Calculated properties

With PET-OMat-S+D3(BJ) (machine-learned potential), we obtain for rhombohedral Ba₂IP in R-3m a formation enthalpy of -1.57 eV per atom.
With r²SCAN+rVV10, we obtain for Cs2AgCuCl6 in Fm-3m a mass density of 4.33 g/cm3, an E_coh per atom of 3.11 eV per atom and an electronic DOS g(EF) of 0.285 per eV per atom.
Calculations on KOsAs in P4/nmm with r²SCAN+rVV10 yield a mass density of 5.84 g/cm3 and an E_coh per atom of 4.36 eV per atom.
With r²SCAN, we obtain for rhombohedral Ge₂K₂O₇Pb₂ in R-3m a formation enthalpy of -1.71 eV per atom.
With GGA-PBEsol, we obtain for NiSi3P4 in I-42m (-1.5% biaxial strain in the (001) plane) an a of 5.085 Å, a c-axis length of 10.50 Å, a mass density of 3.263 g/cm3, a ⟨dNN⟩ of 2.180 Å, a smallest first-neighbour distance of silicon of 2.244 Å and a d_max from Si to its first coordination shell of 2.267 Å. When unstrained NiSi3P4 (I-42m) is measured, a = 5.16, c = 10.35 Å (diffraction).
Calculations on orthorhombic CuHo₂Sb₄ in Amm2 with r²SCAN+rVV10, from the Fermi surface yield a mean free-carrier plasma frequency ωpl of 4.11 eV.
With HSE, we obtain for cubic PPdSc in F-43m a theoretical VBM–CBM gap of 0.93 eV.
Calculations on orthorhombic BLa₃N₄ in Pnma with r²SCAN yield a mass density of 6.41 g/cm3, an energy relative to competing phases of 41 meV per atom and an E_coh per atom of 6.16 eV per atom.
With DD-RSH-CAM with spin-orbit coupling, we obtain for Ca3Ga2P4 in Pnnm a theoretical VBM–CBM gap of 1.43 eV.
With r²SCAN+rVV10, we obtain for tetragonal Ag₂InTaTe₄ in I-42m a mass density of 6.27 g/cm3, an energy relative to competing phases of 247 meV per atom and an E_coh per atom of 3.49 eV per atom.
Calculations on orthorhombic manganese monoboride in Cmcm with r²SCAN yield a mass density of 6.54 g/cm3, an energy relative to competing phases of 11 meV per atom, an E_coh per atom of 5.17 eV per atom and an electronic DOS g(EF) of 0.31 per eV per atom. In experiments on MnB (FeB type, Pnma), the density is 6.37 g/cm³ (X-ray density, X-ray diffraction).
With r²SCAN, we obtain for orthorhombic GeMnNi₂ in Pmma a formation enthalpy of -0.30 eV per atom.